Calculated properties

AlBiF₆ (space group R3̄, No. 148)
functional: SevenNet-l3i5 (machine-learned potential)
remark: without LO-TO splitting
highest zone-center phonon frequency: 600 cm-1

α-mercuric sulfide, +1.6% biaxial strain in the (11-20) plane, other dimensions held
functional: PET-MAD-S 1.6+D3(BJ) (machine-learned potential)
remark: without LO-TO splitting
highest zone-center phonon frequency: 338 cm-1
observed: unstrained HgS (cinnabar, P3121): highest zone-centre phonon 347.6 cm⁻¹ (powder, Raman spectroscopy)

V₂Ag₂MgBaO₈ (space group P3̄, No. 147), +1.5% uniaxial strain along [1-100]
functional: PET-OMAD-S (machine-learned potential)
remark: without LO-TO splitting
highest zone-center phonon frequency: 857 cm-1

BaGa2Se2Te2 (space group Cccm)
functional: HSE06
remark: without LO-TO splitting
highest zone-center phonon frequency: 267 cm-1

Ga₂STe₂ (space group Imm2, No. 44)
functional: r²SCAN
remark: without LO-TO splitting
highest zone-center phonon frequency: 371 cm-1

Zn₄Cd₂S₅Te (space group P3, No. 143)
functional: PET-OMAD-S (machine-learned potential)
remark: without LO-TO splitting
highest zone-center phonon frequency: 319 cm-1

MoTa₂O₆ (space group P4₂/mnm, No. 136)
functional: PBEsol
remark: without LO-TO splitting
highest zone-center phonon frequency: 794 cm-1

InAl₄As₃Bi₂ (space group Imm2, No. 44)
functional: r²SCAN
remark: without LO-TO splitting
highest zone-center phonon frequency: 349 cm-1